{"compound": "P42/mnm RuO2(110) on Pm-3m BaSnO3(100)", "method": "r²SCAN+rVV10", "remark": "this method failed a lab check: work of separation", "work of separation per unit area [J m⁻²]": 1.59}
{"compound": "TiCrSi2", "space_group": "Pnma", "method": "r²SCAN", "volume [Å3/atom]": 13.3}
{"compound": "Cu2ZrS3", "space_group": "C2/m", "method": "r²SCAN + spin-orbit coupling", "remark": "The undoped crystal's own electrons and holes change the coefficient by 10 μV/K or more up to 10¹⁸ per cm³ at 600 K and up to 10¹⁹ at 900 K, and the second set's often at heavier doping and lower temperature too. Those values, of which some even have their sign reversed, hang on the gap, and on giving electrons and holes the same relaxation time. r2SCAN usually makes a gap too narrow", "intrinsic σ/τ at 600 K [×10¹⁸ per Ω m s]": 0.011, "intrinsic σ/τ at 900 K [×10¹⁸ per Ω m s]": 0.18}
{"compound": "Sr4Pt3Ga", "space_group": "Pmm2", "method": "r²SCAN", "C11 [GPa]": 67.0, "C12 [GPa]": 33.5, "C13 [GPa]": 33.4, "C22 [GPa]": 80.0, "C23 [GPa]": 36.2, "C33 [GPa]": 68.0}
{"compound": "Pd4Zn", "space_group": "R-3m", "method": "r²SCAN", "bandwidth of hyperbolic dispersion [eV]": 0.00, "CIELAB chroma": 5, "CIELAB lightness": 85, "a*": 1, "b* component in CIE L*a*b* color space": 5, "minimum plasma frequency over polarization directions [eV]": 5.04}
{"compound": "RbSb", "space_group": "P2_12_12_1", "method": "r²SCAN0", "formation energy from the elements [eV atom⁻¹]": -0.61, "experiment": "formation enthalpy = -100 kJ/mol (298.15 K, National Bureau of Standards selected value)"}
{"compound": "CeVBr6", "space_group": "C2/m", "method": "r²SCAN+U+rVV10 shifted to the HSE06 gap", "direct absorption onset at α = 10 μm⁻¹ [eV]": 1.75, "ideal solar cell efficiency η (thickness L = 0.5 μm, direct absorption) [%]": 25.6}
{"compound": "zincblende InP", "space_group": "F-43m", "system": "complex formed by Cd on the In site and the In vacancy", "method": "r²SCAN", "remark": "Cd_In–v_In(0) can rearrange into a lower defect; the host may rearrange around Cd_In–v_In(0); Cd_In–v_In can rearrange into a lower defect", "(0/3-) CTL above the VBM [eV]": 0.93}
{"compound": "Sr3Si2P4", "space_group": "C2/c", "method": "r²SCAN + spin-orbit coupling", "remark": "The undoped crystal's own electrons and holes change the coefficient by 10 μV/K or more up to 10¹⁸ per cm³ at 900 K, and the second set's often at heavier doping and lower temperature too. Those values hang on the gap, and on giving electrons and holes the same relaxation time. r2SCAN usually makes a gap too narrow. HSE06 gives these bands a gap of 1.56 eV", "undoped thermopower S at 600 K with relaxation time inversely proportional to the DOS [uV/K]": -978, "undoped thermopower S at 900 K with relaxation time inversely proportional to the DOS [uV/K]": -659}
{"compound": "BaEr2CoO5", "space_group": "Pnma", "method": "r²SCAN+U", "absolute value of eQV_zz/h at the cobalt nucleus [MHz]": 101, "highest NQR transition frequency for Co [MHz]": 21.0}
{"compound": "Zn2Ga3ScO8", "space_group": "R-3m", "system": "cell parameters taken from Zn2Ga3AlO8", "method": "GGA-PBEsol", "minimum optical phonon frequency ω_min at the Γ point (imaginary modes negative) [cm-1]": 109.7, "mean electronic dielectric constant ε∞": 4.264, "static refractive index n(0) averaged over directions": 2.065, "birefringence (ne − no)": 0.018}
{"compound": "Co6O12H5", "space_group": "P-1", "method": "r²SCAN+U", "largest atom-resolved magnetic moment [Bohr magnetons]": 0.27, "Js [T]": 0.00, "energetic preference for ferromagnetism over the lowest-lying alternative ordering [meV per magnetic atom]": -15}